Calculated properties

| compound | symmetry | system | method | remark | result | measured |
|---|---|---|---|---|---|---|
| Si2Se | Cmcm | - | r2SCAN+rVV10 | - | interband ε2 (3 eV) 4.0; interband ε2 (5 eV) 19 | - |
| MgY on diamond(001) | - | - | r2SCAN with HSE06 band edges | this method failed its lab check | electron barrier 4.51 eV; hole barrier 0.79 eV | - |
| Ti2Ru3Al | P4/mmm | - | DFT-r2SCAN | metallic, and in good metals electrons carry most of the heat | electronic thermal conductivity by Wiedemann Franz at 300 K (PBEsol) 75 W/(m K); bulk over shear modulus 2.03; longitudinal sound speed 6.70 km/s; transverse sound speed 3.65 km/s; mean sound speed 4.07 km/s; Debye temperature 503 K; minimum lattice thermal conductivity 1.3 W/(m K) | - |
| BiScTeO6 | P-31c | - | perturbation theory (r2SCAN) | - | electronic permittivity, as AMSET was given it 4.7 | - |
| RbK2Mg2F7 | I4/mmm | - | DFT-r2SCAN | - | formation energy -3.5 eV per atom | - |
| KCu2(SeO4)2(OH)2 | C2/m | - | DFT-r2SCAN | - | formation energy -0.9 eV per atom | - |
| Hf2NbV5S12 | P1 | - | DFT-PBEsol | - | lowest optical phonon at the zone centre (negative if imaginary) 68.06 cm⁻¹ | - |
| Ta2Nb2Mo3 | R-3m | - | DFT-r2SCAN | - | states at the Fermi level per eV per atom of its element (Ta 5d) 0.84; states at the Fermi level per eV per atom of its element (Nb 4d) 0.71; states at the Fermi level per eV per atom of its element (Mo 4d) 0.54 | - |
| In4AlPAs4 | Imm2 | at a pressure of 4.5 GPa | DFT-HSE06 | - | lattice constant a 4.140 Å; lattice constant b 4.140 Å; lattice constant c 29.30 Å; density 5.402 g/cm³; mean distance to the nearest neighbour 2.516 Å; shortest distance from In to its first shell of neighbours 2.516 Å | - |
| Ba2MgS3 | P-3m1 | - | PET-MAD-S 1.6 (machine-learned potential) | - | volume 27 Å³ per atom | - |
| BaMg9In3 | C2/m | - | DFT-r2SCAN | - | field gradient Vzz (Ba) -2.64 ×10²¹ V/m²; field gradient's asymmetry (Ba) 0.04; quadrupole coupling size (Ba) 15.1 MHz; highest NQR line (Ba) 7.55 MHz | - |
| wurtzite zinc telluride | - | - | DFT-HSE06 | - | calculated smallest direct gap 2.417 eV | ZnTe (P63mc): band gap = 2.3 eV (nanostructure, micro-photoluminescence of single nanowires at room temperature) |
| AgPd(SO4)2 | C2/m | - | DFT-r2SCAN | - | volume 13 Å³ per atom | - |
| TiV2Mo2 | Cmcm | - | DFT-r2SCAN | - | shear modulus 44.4 GPa; Young's modulus 124 GPa; Poisson ratio 0.39; density 7.71 g/cm³; hydrostatic bulk modulus 195 GPa; universal anisotropy index 1.8 | - |
| Co5Ni4Ir | P1 | - | DFT-r2SCAN | - | states at Fermi level with spin-orbit coupling 0.75 per eV per atom; cohesive energy with spin-orbit coupling 4.78 eV/atom | - |
| perovskite yttrium chromite | - | uniaxial strain ε = +0.8% along [100] | r2SCAN+rVV10 | not the ground state | calculated band gap 2.0 eV | - |